Simulation summary

Q: What does r2SCAN+rVV10 with HSE06 band edges give for interstitial selenium (Se_i) in cubic Sc2CdSe4 (space group Fd-3m, No. 227) (in the growth regime where the defect forms most readily)?
A: The defect formation energy of the +2 charge state for EF at the valence band edge is 1.31 eV, the defect formation energy of the +1 charge state for EF at the valence band edge is 1.08 eV and the defect formation energy of the 0 charge state for EF at the valence band edge is 1.29 eV.

Task: estimate the HSE06 result for a neutral tellurium-on-zinc antisite defect (TeZn) in rhombohedral ordered Cd0.25Zn0.75S0.75Te0.25 (space group R3m, No. 160) (32-atom supercell, referenced to the pure elements).
Answer: defect formation energy 3.6 eV

Q: What does r2SCAN+U+rVV10 give for Ag6CuCl8 (space group P-1)?
A: The energy above the convex hull is 49 meV per atom and the density is 4.79 g/cc.

Q: What does HSE06 give for tetragonal Sc2Y2Ge2C (space group I4/mmm, No. 139)?
A: The theoretical bandgap energy is 0.0 eV.

Q: What does r2SCAN+U give for monoclinic Mn3Co5O16 (space group Cm, No. 8)?
A: The elastic constant C11 is 306 GPa, the elastic constant C12 is 108 GPa, the elastic constant C13 is 92.1 GPa, the elastic constant C22 is 316 GPa, the elastic constant C23 is 92.5 GPa and the elastic constant C33 is 223 GPa.

Task: estimate the r2SCAN result for cubic AuNi4Lu (space group F-43m, No. 216) (remark: without LO-TO splitting).
Answer: highest Γ-point phonon frequency 330 cm-1

Q: What does r2SCAN give for orthorhombic Pd3Ba2P (space group Pmm2, No. 25)?
A: The partial DOS of Ba 5d states at EF per eV and Ba atom is 0.24, the partial DOS of Pd 4d states at EF per eV and Pd atom is 0.34 and the partial DOS of P 3p states at EF per eV and P atom is 0.78.

Q: What does r2SCAN give for rhombohedral Au2AgPtCa4 (space group R-3m, No. 166)?
A: The average Bader volume of Ca is 13.7 Å³, the average Bader volume of Pt is 33.8 Å³, the average Bader volume of Ag is 29.6 Å³ and the average Bader volume of Au is 33.2 Å³.

Q: What does r2SCAN+rVV10 give for monoclinic C6H6N4S2 (space group P21/c, No. 14)?
A: The energy above the convex hull is 170 meV per atom, the energy of cohesion is 4.78 eV/atom and the density is 1.76 g/cc.

Task: estimate the r2SCAN result for orthorhombic CuLa2O4.
Answer: B0 135 GPa
When it is measured, the bulk modulus is 114.5 GPa (polycrystal, 298 K, high-density powder samples).

Task: estimate the r2SCAN+rVV10 result for trigonal Ga3Te2 (space group P3m1, No. 156).
Answer: net spin moment 0.0 Bohr magnetons per atom

Q: What does r2SCAN give for tetragonal CuMn (space group P4/nmm, No. 129)?
A: The net spin moment is 0.0 Bohr magnetons per atom.

Q: What does HSE06 give for Ca4OS3 (space group Pmn21)?
A: The theoretical bandgap energy is 3.9 eV.

Task: estimate the r2SCAN result for tetragonal ordered Zr1.5Ti0.5Pd (space group P4mm, No. 99).
Answer: bandwidth of hyperbolic dispersion 0.00 eV and average interband ε₂ between 800 and 2500 nm 39

Task: estimate the r2SCAN result for tetragonal IrRh2Co (space group I-4m2, No. 119).
Answer: ΔEf 0.0 eV/atom

Task: estimate the r2SCAN result for trigonal Th2N2S (space group P-3m1, No. 164).
Answer: dE_g/dP -8.0 meV/GPa, theoretical band gap volume deformation potential 1.03 eV, theoretical change in the smallest direct energy gap per unit volumetric strain 0.92 eV and bulk modulus (K) 128 GPa

Task: estimate the HSE06 result for monoclinic Mg3AgCl8 (space group C2/m, No. 12).
Answer: maximum absolute site-projected moment within Ag spheres 0.42 μ_B and maximum absolute site-projected moment within Cl spheres 0.12 μ_B

Task: estimate the r2SCAN+rVV10 result for a (110) slab of monoclinic GeTe2 (space group C2/c, No. 15) (Te termination above Te and 2 Ge).
Answer: E_vac − EF 5.1 eV

Task: estimate the r2SCAN result for tetragonal RhZr2Sc (space group P4mm, No. 99).
Answer: real part of the dielectric function at 633 nm -4.1 and ε2 at 633 nm 21

Task: estimate the r2SCAN result for cubic CuPt7 (space group Fm-3m, No. 225) (at p = 10 GPa).
Answer: cell length a 7.722 Å, density 20.61 g/cc, average nearest-neighbour interatomic distance 2.730 Å, minimum first-shell distance around Cu 2.730 Å, distance from Cu to its farthest first-shell neighbor 2.730 Å and (V − V0)/V0 -3.417 %
Experimentally, CuPt7 (Fm-3m) at ambient pressure has a = 7.789 Å (diffraction). Experimentally, CuPt7 (kitagohaite, Ca7Ge type, Fm-3m) at ambient pressure has a density of 19.958 g/cm³ (calculated from X-ray cell).

Task: estimate the r2SCAN+rVV10 shifted to the HSE06 gap result for cubic ZrBaS3 (space group Pm-3m, No. 221).
Answer: static index of refraction (electronic only) 2.84, electronic dielectric constant 8.07, 589 nm refractive index 3.49, absorption threshold for vertical transitions at α = 1 μm⁻¹ 1.67 eV, theoretical energy difference ΔE (absorption onset minus band gap) 0.46 eV and absorption threshold for vertical transitions at α = 10 μm⁻¹ 2.08 eV

Task: estimate the r2SCAN+rVV10 result for trigonal TcNaCsBr6 (space group P-31c, No. 163).
Answer: energy above the convex hull 77 meV per atom, energy of cohesion 3.10 eV/atom and density 3.57 g/cc

Task: estimate the the study of a defect (r2SCAN, along one configuration coordinate) result for a bismuth atom occupying a sulfur lattice site (BiS) in cubic ordered Mg0.75Hg0.25S (space group P-43m, No. 215).
Answer: FWHM of the defect emission band at 300 K 0.40 eV and Huang–Rhys parameter S of the defect center 14.5

Task: estimate the r2SCAN+rVV10 result for amorphous Al75La18Hf7 oxide (remark: a learned potential made the glass).
Answer: Cahill-Pohl minimum thermal conductivity at 300 K 1.1 W m-1 K-1, high-T Cahill-Watson-Pohl minimum thermal conductivity 1.4 W m-1 K-1, longitudinal elastic wave speed 6.12 km s⁻¹ and shear wave speed 3.34 km s⁻¹

Q: What does r2SCAN+rVV10 give for PbAc3Te2 (space group Immm)?
A: The ΔEf is -1.5 eV/atom.

Task: estimate the r2SCAN result for cubic SnPd12La4 (space group Im-3m, No. 229).
Answer: ΔEf -0.8 eV/atom

Q: What does HSE06 give for monoclinic V2AgCl8 (space group C2/m, No. 12)?
A: The theoretical spin-resolved band gap (one channel) is 4.36 eV.

Q: What does r2SCAN give for orthorhombic Al2Ir (space group Pnma, No. 62)?
A: The ρλ product along the least favorable axis is 29.5 ×10⁻¹⁶ Ω m².

Task: estimate the r2SCAN+U result for triclinic UIn2HgI6 (space group P1, No. 1).
Answer: energy above the convex hull 79 meV per atom and density 5.24 g/cc

Task: estimate the r2SCAN+rVV10 result for triclinic MnCPH6Cl3 (space group P1, No. 1).
Answer: mean atomic volume 14 A^3/atom

Q: What does r2SCAN+SOC give for tetragonal RuMnLaSi2 (space group I-4m2, No. 119)?
A: The MCA constant is 2.25 MJ/m³, the magnetic anisotropy energy (MAE) is 1.2 meV per magnetic atom, the anisotropy field Ba is 16 T, the hardness parameter κ is 4.69, the upper limit of the energy product is 26 kJ/m³ and the spin magnetization μ₀M is 0.36 T.

Task: estimate the r2SCAN result for tetragonal EuLa2Si2 (space group P4/mbm, No. 127).
Answer: occupation n_4f per Eu atom 6.8, EF-referenced center of mass of the occupied Eu 4f partial DOS -0.41 eV, occupation n_3p per Si atom 3.0 and EF-referenced center of mass of the occupied Si 3p partial DOS -2.01 eV